We ran PBEsol on PbNb2O6 in Pmma and found that its E_form is -2.4 eV per atom.
When orthorhombic Nb1 O4 Y1 in Cmmm is calculated with r2SCAN, the E_form is -3.3 eV per atom.
When trigonal As2 Bi2 Hf3 Ti1 in P-3m1 (P-3m1 atomic arrangement with 50% mixed pairs) is calculated with HSE06 (remark: doubtful: it includes the strain energy of another functional's geometry), the E_form is -0.7 eV per atom.
When trigonal S2 Se4 Te2 Ti1 V3 in P3m1 is calculated with PET-OMat-S (machine-learned potential) (remark: doubtful: it includes the strain energy of another functional's geometry), the E_form is -0.7 eV per atom.
We ran r2SCAN on MgHf2Ti2 in Cmmm and found that its E_form is 0.1 eV per atom.
We ran r2SCAN on CsInCl3 in I4/m and found that its E_form is -1.7 eV per atom.
We ran TM on Au8Al in C2/m and found that its E_form is -0.1 eV per atom.
We ran r2SCAN+rVV10 on double perovskite Ca3WO6 and found that its E_form is -3.1 eV per atom. Experiment gives it a formation enthalpy of -2933 kJ/mol, or -3.0399 eV/atom (298 K).
We ran r2SCAN on Heusler Co2MnGa in Fm-3m and found that its E_form is -0.2 eV per atom. Experiment gives it a formation enthalpy of -120 kJ/mol, or -0.312 eV/atom (powder, 298 K, high-temperature direct synthesis calorimetry).
We ran HSE06 on monoclinic Li3 Nb1 S2 Se2 in Cc (Cc atomic arrangement with 67% mixed pairs) and found that its E_form is -1.2 eV per atom.
We ran r2SCAN on tetragonal Cd1 Hg2 S4 Zn1 in I-42m and found that its E_form is -0.5 eV per atom.
When tetragonal In1 La2 in I4/mmm is calculated with PBEsol, the E_form is -0.4 eV per atom.
When orthorhombic Bi1 Fe1 O3 in Pcca is calculated with HSE06, the E_form is -1.4 eV per atom.
We ran r2SCAN on tetragonal Al4 Ca2 Ge2 Pt1 in I4/mmm and found that its E_form is -0.8 eV per atom.
When tetragonal Li2 N1 P1 Pu1 in I4/mcm is calculated with r2SCAN, the E_form is -1.1 eV per atom.
We ran LDA on double perovskite Sr2AlTaO6 (remark: doubtful: it includes the strain energy of another functional's geometry) and found that its E_form is -3.5 eV per atom.
When NaFeTaSe3 in P21/m is calculated with r2SCAN, the E_form is -0.9 eV per atom.
We ran r2SCAN+rVV10 on orthorhombic F6 Ir1 N1 O2 in Cmmm and found that its E_form is -1.3 eV per atom.
When monoclinic O9 Se2 V2 in P2_1/c is calculated with r2SCAN, the E_form is -1.7 eV per atom.
We ran r2SCAN on hexagonal Ca1 Pd6 Y1 in P-6m2 and found that its E_form is -0.7 eV per atom.
We ran r2SCAN+rVV10 on monoclinic Pb1 Rb2 Se2 in P2_1/c and found that its E_form is -1.0 eV per atom.
We ran SG4 on trigonal Cd6 S2 Se3 Te1 in P31m and found that its E_form is -0.5 eV per atom.
When La8ZnBi5 in I-4 is calculated with r2SCAN+rVV10, the E_form is -1.0 eV per atom.
We ran r2SCAN on orthorhombic As4 Pb1 Rb4 Sn1 in I222 and found that its E_form is -0.5 eV per atom.